{"formula": "AgMg2AlTe4", "sg": "I-42m, no. 121", "xc": "QSGW with the vertex", "bandgap Eg (QSGW + vertex) [eV]": 3.33, "vertex-corrected QSGW direct band gap [eV]": 3.33}
{"formula": "W3TeSe5", "sg": "Cm, no. 8", "xc": "QSGW with the vertex", "bandgap Eg (QSGW + vertex) [eV]": 1.42, "vertex-corrected QSGW direct band gap [eV]": 1.59}
{"formula": "GaSiTe", "sg": "R-3m", "xc": "QSGW with the vertex", "bandgap Eg (QSGW + vertex) [eV]": 1.56, "vertex-corrected QSGW direct band gap [eV]": 2.03}
{"formula": "barium disulfide", "sg": "C2/c, no. 15", "xc": "QSGW with the vertex", "bandgap Eg (QSGW + vertex) [eV]": 3.75, "vertex-corrected QSGW direct band gap [eV]": 3.76, "experimental value": "BaS2 (C2/c): band gap = 2.72 eV (nanostructure, diffuse reflectance)"}